lead difluoride (PbF2) (P42/mnm, no. 136) was studied in HSE06+BSE, where its ground-state direct-exciton binding energy equals 0.715 eV, its lowest dipole-allowed exciton energy equals 4.354 eV and its index of refraction n at a wavelength of 589 nm accounting for electron-hole attraction equals 1.994. In experiments on PbF2 (phase not stated), the refractive index is 1.76 (single crystal, at 1064 nm).
copper(II) oxide (CuO) (P42/mmc, no. 131) was studied in r2SCAN and PBEsol+U, where its high-frequency dielectric constant equals 8.49, its ε_ion equals 2.30, its refr. index equals 2.91, its optical anisotropy Δn equals 0.505, its reflectivity below the band gap equals 0.239 and its electronic polarizability equals 3.67 Å³ per formula unit. Experimentally, CuO (C2/c) has an electronic permittivity of 6.45 (polycrystal, ellipsometry) and a refractive index of 2.63 (at 589 nm, 298 K). Experimentally, CuO (tenorite, C2/c) has a size of the birefringence of 0.54 (single crystal).
Within r2SCAN meta-GGA, MgIn4Ga (C2/m, no. 12) is found to have a Vzz(Mg) of -0.16 ×10²¹ V/m², an electric field gradient asymmetry η at the magnesium nucleus of 0.16, a magnitude of the Mg quadrupole coupling constant of 0.782 MHz, a highest pure quadrupole resonance frequency of magnesium of 0.233 MHz, a Vzz(Ga) of -2.82 ×10²¹ V/m² and an electric field gradient asymmetry η at the gallium nucleus of 0.06.
LaPd4ZnAl2 (R-3m, no. 166) was studied in r2SCAN meta-GGA, where its hyperbolic bandwidth equals 0.00 eV and its mean interband ε″ (800–2500 nm) equals 48.
Within r2SCAN meta-GGA, Mn4AuSiC2 (P-6m2, no. 187) is found to have a free-carrier plasma frequency of 2.13 eV, a root mean square (RMS) electron velocity on the Fermi surface of 2.37 ×10⁵ m/s, a ρ·λ of 30.7 ×10⁻¹⁶ Ω m², a smallest intraband plasma frequency of 1.57 eV, a largest intraband plasma frequency of 2.36 eV and an electrical resistivity times electron mean free path (ρ·λ) for transport along the best axis of 25.4 ×10⁻¹⁶ Ω m².
Within HSE06 hybrid DFT, CoPd2Cu (R3m, no. 160) is found to have a theoretical E_gap of 0.00 eV.
A Cu-on-Ta antisite defect (Cu_{Ta}) in Rb2CuTaSe4 (Fddd, no. 70) was studied in r2SCAN+rVV10 with HSE06 band edges, where its FWHM at room temperature of the luminescence from hole capture by a centre of charge -2 equals 0.29 eV.
Within HSE06 + spin-orbit coupling, zirconium silicon telluride (ZrSiTe) (P4/nmm, no. 129) is found to have an a-axis Seebeck coefficient αa (undoped, T = 300 K) of -4 μV K⁻¹, an a-axis Seebeck coefficient αa (undoped, T = 900 K) of -7 μV K⁻¹, an intrinsic Seebeck coefficient along the c axis at room temperature of -26 μV K⁻¹, an intrinsic Seebeck coefficient along the c axis at 600 K of -41 μV K⁻¹ and an intrinsic Seebeck coefficient along the c axis at 900 K of -42 μV K⁻¹.
Within r2SCAN meta-GGA, Cs3Cd2F7 (I4/mmm, no. 139) is found to have a theoretical E_gap of 4.53 eV.
Within r2SCAN meta-GGA, NbNiB3 (Cmcm, no. 63) is found to have a mean interband ε″ (800–2500 nm) of 41.
Within r2SCAN+rVV10, CdZrCl6 (P-31m, no. 162) is found to have a Vzz(Cl) of -7.70 ×10²¹ V/m², an electric field gradient asymmetry η at the chlorine nucleus of 0.24, a magnitude of the Cl quadrupole coupling constant of 15.2 MHz and a highest pure quadrupole resonance frequency of chlorine of 7.68 MHz.
Cs3RbK2H6 (C2/m) was studied in r2SCAN+rVV10, where its mean Cs Bader volume equals 40.7 Å^3, its mean Rb Bader volume equals 31.2 Å^3, its mean K Bader volume equals 24.8 Å^3 and its mean H Bader volume equals 20.3 Å^3.
Tl2Ca3Br8 (C2/m, no. 12) was studied in r2SCAN+rVV10, where its effective mass of electrons at an angle of 24° to the normal of the ab plane equals 0.55 mₑ, its electron effective mass along the b axis equals 0.61 mₑ and its effective mass mn* for electrons 3° away from [10−1] equals 1.4 mₑ.
Ce3ZnN (P4/mmm) (on the lattice of La3ZnN) was studied in HSE06 hybrid DFT, where its theoretical E_gap equals 0.00 eV.
AlTa4Se8 (F-43m) was studied in r2SCAN meta-GGA, where its mean Al Bader volume equals 6.8 Å^3, its mean Ta Bader volume equals 14.4 Å^3 and its mean Se Bader volume equals 27.5 Å^3.
Mg2PtCu3 (R-3m) was studied in r2SCAN meta-GGA, where its free-carrier plasma frequency equals 5.07 eV, its root mean square (RMS) electron velocity on the Fermi surface equals 7.46 ×10⁵ m/s, its ρ·λ equals 15.3 ×10⁻¹⁶ Ω m², its smallest intraband plasma frequency equals 3.56 eV, its largest intraband plasma frequency equals 5.68 eV and its electrical resistivity times electron mean free path (ρ·λ) for transport along the best axis equals 12.7 ×10⁻¹⁶ Ω m².
Cu2GeTe3 (P1) was studied in r2SCAN+rVV10, where its occupation n_3d per Cu atom equals 9.8, its occupied Cu 3d band center relative to the Fermi level equals -2.76 eV, its occupation n_4s per Ge atom equals 1.5, its occupied Ge 4s band center relative to the Fermi level equals -9.64 eV, its occupation n_4p per Ge atom equals 2.4 and its occupation n_5s per Te atom equals 1.8.
The (100) surface of KTi2H2F11 (P-1) (ending in 2 F over F) was studied in r2SCAN meta-GGA, where its surface energy per unit area equals 0.09 J/m².
CaPSe3(100) (P21/c, no. 14) (11.3 Å thick layer) was studied in r2SCAN meta-GGA (remark: doubtful: it includes the strain energy of another functional's geometry), where its surface energy per unit area equals 0.25 J/m².
BaY2ZnO5 (Pnma, no. 62) (evaluated at temperature T = 300 K) was studied in r2SCAN meta-GGA, where its 50% thermal conductivity accumulation frequency equals 56 cm^-1 and its 90% thermal conductivity accumulation frequency equals 209 cm^-1.
Within r2SCAN+rVV10, hexagonal InGaO3 (11-20) grown on cubic scandium fluoride (110) is found to have a separation work of 1.27 J/m², a smallest cross-interface atomic separation of 1.85 Å and an interface dipole potential of -2.95 eV.
Within r2SCAN meta-GGA, Mg4Se3S (Pm-3m, no. 221) is found to have a shortest Mg–S distance of 2.70 Å and a shortest Mg–Se distance of 2.70 Å.
C2H3CuN4 (P21/c, no. 14) was studied in r2SCAN+rVV10, where its effective mass of electrons along the crystallographic a axis equals 0.92 mₑ, its electron effective mass along the b axis equals 1.5 mₑ and its effective mass of electrons along the ab-plane normal equals 5.2 mₑ.
Zn3MnSe4 (I-42m, no. 121) was studied in HSE06 hybrid DFT, where its high-frequency dielectric constant equals 5.85, its refr. index equals 2.42, its optical anisotropy Δn equals 0.001, its reflectivity below the band gap equals 0.172 and its electronic polarizability equals 27.6 Å³ per formula unit.